Compound & Space group & System & Functional & Volume per atom [Å^3/atom] & experimental value \\
\hline
alpha-NbO2 & I4_1/a & - & RPBE & 12.2 & volume 11.69 Å³/atom (diffraction) \\
SrZnAs0.233Sb0.767F & P4/nmm & random alloy & r²SCAN & 21.2 & - \\
NiSi4Ti & R-3m & - & r²SCAN+rVV10 & 14.5 & - \\
CsCl-type PdSc & - & - & BLYP & 18.8 & volume 17.69 Å³/atom (diffraction) \\
CrKO12P4 & C2/m & - & r²SCAN+U & 14.6 & - \\
(Gd0.375La0.625)2Sn2O7 & Fd-3m & random alloy & r²SCAN & 13.7 & - \\
InPt4Y & F-43m & - & r²SCAN & 18.2 & - \\
CdH6IrLi & F-43m & - & HSE & 8.7 & - \\
Ag8GaIn4 & Pmm2 & - & r²SCAN & 19.7 & - \\
AsITe & C2/m & - & r²SCAN+D3(BJ) & 32.0 & - \\
PdAu3Ga2 & C2/m & - & r²SCAN & 16.7 & - \\
C16H10I2O2 & C2/c & - & r²SCAN+rVV10 & 12.4 & - \\
F8KOs & P4/nmm & - & r²SCAN & 13.3 & - \\
O4RhTa & I4_1md & - & r²SCAN & 11.2 & - \\
Ba3CCsF4N5 & P-42_1m & - & r²SCAN+rVV10 & 18.8 & - \\
Ge4S5Se3 & Pm & - & r²SCAN+D3(BJ) & 21.0 & - \\